formula; space group; case; method; remark; result; expt.
K₈NaLi₃As₄; Imm2; -; r²SCAN; -; volume 30.0 Å³/atom; -
Sn2TeSe3; Pm; at 600 K; r2SCAN+rVV10; -; "cubic forces at classical thermal displacements percent of harmonic 26; four phonon percent of heat carrying phonons scattering 9; tunnelling percent of conductivity 7"; -
Y₂Pt₉In; P4/mmm; -; r²SCAN; -; "unscreened plasma energy of free electrons 4.10 eV; least unscreened plasma energy over polarisations 3.73 eV; lowest plasmon 12.71 eV; sunlight absorbed by an opaque piece 41 %; daylight through a 10 nm film 13 %; width of hyperbolic range 0.00 eV"; -
BaFe₄O₇; P6₃/m; -; r2SCAN+U; -; "electron density of states mass 8.1 m_e; effective density of conduction states at 300 K 5.8e+20 per cm³; distance to the next conduction band of its spin 0.03 eV; hole mass 2.0 m_e; hole density of states mass 4.0 m_e; effective density of valence states at 300 K 2e+20 per cm³"; -
PrLuSe₃; Cmcm; on the r2SCAN+rVV10 structure; DD-r2SCANH; 4f levels left out; calculated band gap 1.35 eV; band gap 1.56 eV (powder, diffuse reflectance)
Rb₂Sc₂F₄Br₃Cl; I4mm; -4.5% biaxial strain in the (001) plane; PBEsol; -; static permittivity 9.1; -
SrNiSi; P4/nmm; +0.5% biaxial strain in the (001) plane; PBEsol; -; volume 22.5 Å³/atom; -
BaCuSO₆; P312; -; MACE-MPA-0 (machine-learned potential); -; energy of formation -1.34 eV/atom; -
BaTm₂Se₄; Pnma; at 600 K; r2SCAN+rVV10; -; "median free path (heat carriers) 15 nm; median speed (heat carriers) 1.9 km/s; median lifetime (heat carriers) 7.0 ps"; -
Cu₃NbTe₂S₂; Cmm2; -; r²SCAN; -; "largest longitudinal e 0.19 C/m²; largest longitudinal d 3.9 pC/N; largest shear d 7.5 pC/N; size of hydrostatic d 2.1 pC/N; largest longitudinal g 56.4 mV m/N; largest thickness coupling k2 0.8 %"; -
Mn₆AlSi; C2/m; -; r²SCAN; -; bulk modulus 96 GPa; -
Sc₂S₂Se; Immm; -; PBEsol; -; "lowest optical phonon at the zone centre (negative if imaginary) 69.69 cm⁻¹; mean electronic relative permittivity 9.225; mean lattice thermal conductivity at 300 K 9.206 W/(m K); mean lattice thermal conductivity at 300 K with a single isotope of each element 9.309 W/(m K); long-wavelength refractive index (mean over directions) 3.037"; -
Sr4Mn3O10; Cmce; at 600 K; r2SCAN+U; -; "frequency below which heat is carried (50%) 86 cm-1; frequency below which heat is carried (90%) 539 cm-1"; -
MgZn2Te3; Cc; -; Boltzmann equation in the hybrid HSE06; -; "ratio of the best direction's lattice thermal conductivity to the worst's at 300 K by the Boltzmann equation in HSE06 1.10; lattice thermal conductivity in its worst direction at 300 K by the Boltzmann equation in HSE06 11.61 W/(m K); mean width of the phonons, as a share of their frequency, at 300 K by the Boltzmann equation in HSE06 0.99 %; mean lattice thermal conductivity in HSE06 at 300 K 12.03 W/(m K)"; -
Fr₂ZnFe(CN)₆; Fm-3m; -; r²SCAN; -; "nearest neighbours (C–N) 1.17 Å; nearest neighbours (Fe–C) 1.88 Å; nearest neighbours (Zn–N) 2.14 Å; nearest neighbours (Fr–N) 3.70 Å"; -
Be₂AsP₇; P1; -; HSE06; -; calculated band gap 0.72 eV; -
K₄HgAs₂; R-3m; -; r2SCAN+rVV10; -; "bulk over shear modulus 2.13; longitudinal sound speed 2.97 km/s; transverse sound speed 1.60 km/s; mean sound speed 1.78 km/s; Debye temperature 159 K; minimum lattice thermal conductivity 0.31 W/(m K)"; -
Pb₂Cd₂SnSe₅; R-3m; (11-20) slab, 4.2 Å film; TASK; -; surface ionization energy 5.07 eV; -
Hf₂ZnAl; Amm2; -; r²SCAN; -; "mean Bader basin volume (Hf) 17.7 Å³; mean Bader basin volume (Zn) 21.0 Å³; mean Bader basin volume (Al) 17.6 Å³"; -
CoGa₂O₄; Fd-3m; -; HSE06; -; "calculated least direct gap 3.74 eV; calculated band gap with spin-orbit coupling 3.57 eV"; optical gap 3.55 eV (single crystal, melt-grown bulk, ellipsometry)
Zr₂Sn; P4/nmm; (100) slab, 8.1 Å film; PBEsol; -; surface energy 1.88 J/m2; -
RaPu(PO4)2; C2/c; -; r²SCAN; -; mean electron mass 32.00 m_e; -
CoCuAl; P4/nmm; -; SevenNet-0 (machine-learned potential); -; bulk modulus 134 GPa; -
6H-PbI₂; -; -; r2SCAN+rVV10; -; "calculated least direct gap 2.59 eV; calculated band gap with spin-orbit coupling 1.73 eV"; PbI2 (P-3m1): band gap 2.3 eV, band gap 2.55 eV